With r2SCAN, we obtain for Hf₄PdC₃ (R3̄m) a minimum Hf–C interatomic distance of 2.24 angstrom and a minimum Hf–Pd interatomic distance of 2.86 angstrom.

With r2SCAN+rVV10, we obtain for Ag3NbTe2S2 (Cmm2) a phonon free energy Fph(50 K) of 27 meV per atom, a phonon free energy Fph(100 K) of 20 meV per atom, a phonon free energy Fph(200 K) of -5 meV per atom, a phonon free energy Fph(298 K) of -41 meV per atom, a phonon free energy Fph(600 K) of -195 meV per atom and a phonon free energy Fph(1000 K) of -458 meV per atom.

With r2SCAN, we obtain for Ca₂PdAu₆ (P3̄m1) a Pd 4d orbital occupancy per atom of 9.5, a centroid of the occupied Pd 4d PDOS (EF = 0) of -2.66 eV, an Au 5d orbital occupancy per atom of 9.8 and a centroid of the occupied Au 5d PDOS (EF = 0) of -4.63 eV.

With HSE06, we obtain for In2HfI2Br4 (C2/m) a computed VBM–CBM gap of 2.9 eV.

When TbVO4 (I41/amd) is measured, the C11 is 240 GPa, the C12 is 55 GPa and the C66 is 13.1 GPa. With r2SCAN, we obtain for zircon-type TbVO₄ an elastic stiffness constant C11 of 260 GPa, an elastic stiffness constant C12 of 48.9 GPa, an elastic stiffness constant C13 of 89.2 GPa, an elastic stiffness constant C33 of 328 GPa, an elastic stiffness constant C44 of 48.8 GPa and an elastic stiffness constant C66 of 16.8 GPa.

With r2SCAN+rVV10, we obtain for In₂HfI₄Br₂ (C2/m) a Vzz at the Br nucleus of 10.1 ×10²¹ V/m², an asymmetry parameter η of the Br EFG tensor of 0.08, an unsigned quadrupole coupling constant (QCC) of Br of 75.2 MHz and a Br NQR frequency ν_NQR (highest line) of 37.7 MHz.

With r2SCAN, we obtain for Sc₂ZrSnO₆ (R3) a B0 of 149 GPa.

Calculations on C₁₆H₁₀ZnN₄O₂ (P1̄) with rVV10 (remark: doubtful) yield an electron band mass of 5.03 m₀.

With QSGW, we obtain for AuBiS₂ (R3̄m) (-1.5% biaxial strain parallel to (0001)) a computed VBM–CBM gap of 1.8 eV.

With r2SCAN+rVV10, we obtain for Ag₅AuTe₄ (C2/m) a DOS at EF with SOC of 0.33 per eV per atom.

Calculations on a Pb₂CdTe₃(101̄0) slab (P3̄m1) (d_slab = 11.6 Å) with N12-SX yield a surface ionization potential of 4.9 eV.

With r2SCAN, we obtain for BaCaCu₄Si₄ (Cmmm) (keeping the BaCaAu₄Si₄ lattice) a mean nearest-neighbour distance of 2.682 angstrom and a mean distance between the copper site and the 4 closest atoms of 2.558 angstrom.

Calculations on NiPtBi₂ (P3̄m1) with mBEEF yield an electronic density of states near the Fermi level (within about 0.2 eV) of 0.538 states/eV per atom and an avg. Fermi velocity vF of 7.498 10⁵ m/s.

Calculations on Ga₂S₂Te (I4₁md) with PBEsol yield a volume of 25 Å^3/atom.

With SCAN+rVV10, we obtain for In₅GaAs₃PSb₂ (P1) (+2.4% biaxial strain parallel to (010)) a computed VBM–CBM gap of 0.0 eV.

With r2SCAN, we obtain for Zr₃Ni₂Si₄ (C2/m) a volume of 15 Å^3/atom.

With r2SCAN+rVV10, we obtain for CsNaMnSe₃ (P2₁/m) a computed VBM–CBM gap of 0.0 eV.

As measured, CdSe (phase not stated) has a band gap of 1.74 eV (bulk, direct). With HSE06, we obtain for CdSe (R-3m) a computed VBM–CBM gap of 1.1 eV.

With PBEsol+DMFT at 600 K with U = 4.5 eV and a fixed double counting, we obtain for ZrTiNi₂H₆ (Amm2) (u: 4.5, double counting: fixed, kelvin: 600) a magnetic-ion character at the poorer band edge in DMFT, set to 0 if gapless or if a wide band determines the gap of 0.00 %.

Calculations on a complex of an interstitial H atom and As on the Ge site (Hᵢ–As_Ge) in rutile GeO₂ with r2SCAN yield a metastable (2+/1+) CTL above the VBM of 2.24 eV and a metastable (1+/0) CTL above the VBM of 1.90 eV.

Calculations on LaNi₂O₄ (C2/c) with r2SCAN+U yield a B0 of 151 GPa.

With r2SCAN, we obtain for a CsYSe₄(111) slab (P4/nbm) a specific surface energy of 0.4 J/m^2.

Calculations on CuMgScSe₃ (P2₁/m) with r2SCAN yield a modulus of elasticity in shear of 15.7 GPa, an E-modulus of 43.4 GPa, a ν of 0.38, a crystal density of 5.01 g cm⁻³, a bulk modulus under hydrostatic loading of 61.1 GPa and a Ranganathan–Ostoja-Starzewski anisotropy index of 21.

Calculations on Sr2NiO3Cl (P4/nmm) with r2SCAN+U yield a modulus of elasticity in shear of 43.6 GPa, an E-modulus of 107 GPa, a ν of 0.23, a crystal density of 4.89 g cm⁻³, a bulk modulus under hydrostatic loading of 57.8 GPa and a Ranganathan–Ostoja-Starzewski anisotropy index of 0.99.